Calculated properties

- PbIn2Se2Te2 (space group I-4m2): OFR2 (remark: doubtful: the average over energy may be far from the value at the Fermi level itself, and can even change the other way) density of states within about 0.2 eV of the Fermi level 0.342 states/eV per atom
- Sr2CdAs2 (space group Cmc21), free carriers (electrons): r2SCAN + SOC Seebeck coefficient at 600 K (doping 1e+18 per cm³) -340 μV/K, Seebeck coefficient at 600 K (doping 1e+19 per cm³) -161 μV/K, Seebeck coefficient at 600 K (doping 1e+20 per cm³) -66 μV/K
- TiAu2 (space group I4/mmm): r2SCAN meta-GGA volume 16.9 Å³ per atom [experiment: volume 16.74 Å³/atom (diffraction)]
- Cd3HgSeTe3 (space group Cm): r2SCAN meta-GGA hole mass (harmonic mean over directions) 0.149 m_e
- HfAg5 (space group P4/mmm): HSE06 hybrid DFT energy of formation 0.07 eV per atom
- La10Se19 (space group P42/n), F_Se defect, 2a site at x = 0.25, y = 0.25, z = 0.25, growth conditions giving the lowest defect formation energy: r2SCAN+rVV10 with HSE06 band edges (remark: further charges may be stable) formation energy with Fermi level in mid gap 0.92 eV
- Tb(HCO2)3 (terbium formate) (space group R3m), holes in the valence band: r2SCAN + SOC Seebeck coefficient at 300 K (doping 1e+18 per cm³) 790 μV/K, Seebeck coefficient at 300 K (doping 1e+19 per cm³) 591 μV/K, Seebeck coefficient at 300 K (doping 1e+20 per cm³) 393 μV/K, Seebeck coefficient at 300 K (doping 1e+21 per cm³) 193 μV/K
- ordered Mg0.2Cd0.8O (space group I4/m): r2SCAN meta-GGA energy above hull 45 meV/atom, cohesive energy 3.57 eV/atom, density 7.44 g/cm³